Computed values

[SevenNet-l3i5 (machine-learned potential)] Co2 Fe1 Ni4 Pd1 [P-4m2]: V/N = 11.5 Å^3/atom
[PBE+D3] Cs2 Hg6 S7 [P42nm]: V/N = 27.6 Å^3/atom [experiment: volume 27.62 Å³/atom (215 K, diffraction)]
[DFT-LDA] Rh5Zn [P4/mmm]: V/N = 13.2 Å^3/atom
[MACE-MPA-0 (machine-learned potential)] Ag1 Cr2 O8 Sc1 [I-4m2]: V/N = 13.0 Å^3/atom
[SG4] B2 Co2 La1 [I4/mmm], at 6 GPa: V/N = 12.3 Å^3/atom
[PET-OMat-S (machine-learned potential)] Ag2 Co2 Ru1 [I4mm]: V/N = 14.2 Å^3/atom
[r2SCAN+U+rVV10] F6 Sb1 Zn1 [P-1], spin-paired calculation: V/N = 13.2 Å^3/atom
[GGA-PBEsol] Pb1 Se3 Sn1 Zn1 [I4mm]: V/N = 25.0 Å^3/atom
[r²SCAN] Y3Ag4Ga2 [C2/m]: V/N = 21.5 Å^3/atom
[DFT-LDA] Au5 Ta1 [P4/mmm]: V/N = 16.6 Å^3/atom
[GGA-PBE] bcc V: V/N = 13.4 Å^3/atom [experiment: volume 13.83 Å³/atom (diffraction)]
[r²SCAN] Ba1 C2 Ru2 [Fddd]: V/N = 14.8 Å^3/atom